Simulation summary

compound & space group & method & remark & result & experiment \\
\hline
Ca1 Cu2 Ga4 Pd1 & R-3m & r2SCAN & - & mean Bader charge (Ca) 1.40 e; mean Bader charge (Pd) -0.64 e; mean Bader charge (Cu) -0.27 e; mean Bader charge (Ga) -0.05 e & - \\
CsRb3Cd2Pb2 & Pm & HSE06 & - & calculated band gap 0.40 eV & - \\
rock-salt sodium iodide & - & PBE+D3 & without LO-TO splitting & highest zone-center phonon frequency 128 cm⁻¹ & NaI (Fm-3m): highest zone-centre phonon 115 cm⁻¹ (film, far-infrared transmission) \\
La2SeF4 & P42/mnm & r2SCAN & - & field gradient Vzz (F) -4.22 ×10²¹ V/m²; field gradient's asymmetry (F) 0.42 & - \\